Simulation summary

orthorhombic FrTbCdSe<sub>3</sub> [Cmcm]
functional: HSE06
remark: 4f levels left out
calculated band gap E<sub>g</sub>: 2.95 eV

P42/mnm MnO2(110) on P-4m2 InGaSb2(100) [zincblende (110)]
functional: r2SCAN+rVV10 with HSE06 band edges
valence band step from the substrate to the film: -1.64 eV
conduction band step from the substrate to the film: 0.02 eV

orthorhombic ruthenium monophosphide (RuP) [Pnma]
functional: r²SCAN
highest phonon frequency ω<sub>max</sub>: 470 1/cm
average phonon wavenumber: 249 1/cm
T<sub>D</sub> derived from the average phonon frequency: 478 K
width of the largest phonon bandgap: 0 1/cm
zero-point energy (ZPE): 46.4 meV per atom
isochoric specific heat capacity (298 K): 0.329 J/g·K

Cs2Dy2NpS6 [C2/m]
functional: r2SCAN+rVV10
net non-4f magnetic moment: 0.00 μB per formula unit

Li4Sr3Ge2N6 [C2/m]
functional: BEEF-vdW
average volume per atom: 13.3 Å³/atom
experiment: volume 12.94 Å³/atom (diffraction)

Ruddlesden–Popper Li<sub>2</sub>SrNb<sub>2</sub>O<sub>7</sub> [I4/mmm]
functional: r²SCAN
remark: has imaginary modes
optical permittivity ε<sub>opt</sub>: 4.73
refraction index: 2.17
linear birefringence: 0.122
reflectance in the transparent region below the gap: 0.137
α<sub>e</sub>: 18.7 Å³ per formula unit
highest polar LO phonon frequency: 837 1/cm

monoclinic CuAgCdGeS<sub>2</sub>Se<sub>2</sub> [C2]
functional: PBEsol+D3
remark: doubtful: it includes the strain energy of another functional's geometry
mixing energy relative to Cu<sub>2</sub>CdGeS<sub>2</sub>Se<sub>2</sub> and Ag<sub>2</sub>CdGeS<sub>2</sub>Se<sub>2</sub> in the Fmm2 structure: -6.610 meV per atom

monoclinic Ca<sub>2</sub>AlNbO<sub>6</sub> [C2/m]
functional: r²SCAN
average volume per atom: 11.1 Å³/atom

SrHf<sub>0.5</sub>Sn<sub>0.5</sub>O<sub>3</sub> [I4/mcm], substitutionally disordered alloy
functional: r²SCAN
remark: The cell didn't keep the structure that is given, since the atoms of one kind of site moved 0.32 Å together, so its values are those of a distorted form
mixing energy: -10.5 meV per atom
regular-solution coefficient of the mixing energy: -0.210 eV per shared site
theoretical density: 7.00 g cm⁻³
excess volume relative to Vegard's law: 0.1 %

monoclinic Tl<sub>3</sub>TmSc<sub>2</sub>Te<sub>6</sub> [C2/m]
functional: r2SCAN+rVV10 shifted to the HSE06 gap
RI (λ = 589 nm, ⊥ ab plane): 3.82
n (E ∥ b, λ = 589 nm): 3.92
index of refraction for a-polarized light (589 nm): 3.92

orthorhombic CsYZnO<sub>3</sub> [Cmcm]
functional: r2SCAN + spin-orbit coupling
hole-band spin splitting: 0.00 meV
valence-band spin-splitting coefficient α: 0.00 eV Å
spin-orbit-induced spin splitting in the conduction band: 0.00 meV
k-linear conduction-band spin-splitting coefficient: 0.00 eV Å

monoclinic Sr<sub>2</sub>Ca<sub>2</sub>Ni<sub>3</sub>C<sub>5</sub> [C2/m]
functional: r²SCAN
formation energy from the elements: -0.20 eV atom⁻¹

vacancy-ordered double perovskite Cs2PdI6
functional: r2SCAN+rVV10
N(E<sub>F</sub>) with SOC: 0.07 per eV per atom

hexagonal Al<sub>5</sub>C<sub>3</sub>N [P6<sub>3</sub>mc], (10-10) plane strained biaxially by -1.5%
functional: PBEsol
average volume per atom: 11.1 Å³/atom
experiment: unstrained Al5C3N (P63mc): volume 11.22 Å³/atom (diffraction)

monoclinic Tl<sub>3</sub>BS<sub>3</sub> [P2<sub>1</sub>/m], antisite S on the B sublattice (S<sub>B</sub>), defect formation energy minimized over growth conditions
functional: r2SCAN with HSE06 band edges
E<sub>f</sub>(q = +3, E<sub>F</sub> = E<sub>VBM</sub>): 0.85 eV
E<sub>f</sub>(q = +1, E<sub>F</sub> = E<sub>VBM</sub>): -0.14 eV
E<sub>f</sub>(q = 0, E<sub>F</sub> = E<sub>VBM</sub>): 0.92 eV
E<sub>f</sub>(q = -1, E<sub>F</sub> = E<sub>VBM</sub>): 1.69 eV

CaSn2I6 [R-3m]
functional: r2SCAN+rVV10
energy above the convex hull: 1 meV per atom
crystal binding energy relative to isolated atoms: 2.95 eV atom⁻¹
theoretical density: 4.72 g cm⁻³
formation energy with SOC: -0.944 eV atom⁻¹